When Ni2 Pt1 Si4 (R-3m) (at 3 GPa) is calculated with GGA-PBEsol, the lowest Γ-point phonon frequency excluding acoustic modes (imaginary reported as negative) is 76.59 1/cm.
When ordered Mg0.5Zn1.5Hf (P4/mmm) is calculated with r²SCAN, the L* value is 76, the CIELAB a* (+ red, − green) is 1, the b* (CIELAB color) is 2 and the C* (CIELAB color) is 2.
When Si5 Ta6 (Ibam) is calculated with r²SCAN, the plasma frequency is 2.66 eV, the rms Fermi velocity ⟨v_F²⟩^(1/2) is 3.09 ×10⁵ m/s, the ρλ is 23.5 ×10⁻¹⁶ Ω m², the smallest principal plasma frequency is 2.16 eV, the ω_p,max is 3.13 eV and the ρλ along the most favorable axis is 18.1 ×10⁻¹⁶ Ω m².
We ran r²SCAN+U on Mn1 O10 Si4 Sr1 (P4/ncc) and found that its theoretical E_gap is 2.7 eV.
We ran r²SCAN+rVV10 on Ag1 Bi3 S5 (C2/m) and found that its B_0 is 50 GPa.
We ran r²SCAN+rVV10 with HSE06 band edges on nickel replacing magnesium in ordered Mg0.5Cd0.5Te (Pmn2_1) (in the growth that favours it most) and found that its midgap formation energy is 0.93 eV.
We ran HSE on C14H20CuN10O8 (P-1) and found that its magnitude of the largest Cu magnetic moment within atomic spheres is 0.75 μ_B.
We ran HSE on CuAlTe2 (copper aluminum ditelluride) (I-42d) and found that its theoretical E_gap is 2.2 eV. Experimentally, it has a band gap of 2.06 eV.
We ran r²SCAN shifted to the HSE06 gap on Na3 Pu1 Rh3 S8 (R-3m) and found that its theoretical E_onset − E_g is 0.45 eV, its direct-transition absorption onset at α = 10 × 10⁴ cm⁻¹ is 2.55 eV, its absorption coefficient at 589 nm from direct transitions is 0.64 per μm and its theoretical maximum power conversion efficiency of a 0.5 μm thick solar cell from direct absorption is 18.7 %.
When Cu1 Ge1 Sc1 Te3 (Cmcm) is calculated with r²SCAN+rVV10, the L* value is 76, the CIELAB a* (+ red, − green) is -1, the b* (CIELAB color) is 2 and the C* (CIELAB color) is 2.
When a (11-20)-oriented Cu3 Nb1 Se1 Te3 surface (R3m) (terminated by half a layer of Cu2Te2 over CuNbTeSe, from the bulk band edges) is calculated with r²SCAN+rVV10, the surface IP is 4.5 eV.
When Co2 Fe1 Mn3 O24 P6 (P1) is calculated with r²SCAN+U, the magnetic moment per atom is 0.1 μB/atom.
When As2 Ge1 S6 Tl2 (P-3) is calculated with r²SCAN+rVV10, the per-atom electron population of the occupied As(4s) states is 1.7, the As 4s-band center vs. VBM (occupied states) is -10.67 eV, the per-atom electron population of the occupied As(4p) states is 2.8, the per-atom electron population of the occupied S(3p) states is 4.5 and the S 3p-band center vs. VBM (occupied states) is -2.52 eV.
We ran r²SCAN+rVV10 with HSE06 band edges on RuP2 (101) with a Si (100) overlayer and found that its valence-band offset (Si minus RuP2) is 0.286 eV and its conduction-band offset (Si minus RuP2) is 0.356 eV.
We ran r²SCAN on Ag1 Pd2 Ti1 (P4/mmm) and found that its average Bader volume per Ti atom is 9.7 Å³, its average Bader volume per Pd atom is 18.3 Å³ and its average Bader volume per Ag atom is 16.4 Å³.
When NaInS2 (10-14) deposited on FeS2 (100) is calculated with r²SCAN+rVV10, the ideal work of separation (W_sep) is 0.926 J m-2, the minimum atom–atom distance between film and substrate is 2.53 Å and the interface dipole Δ is -0.658 eV.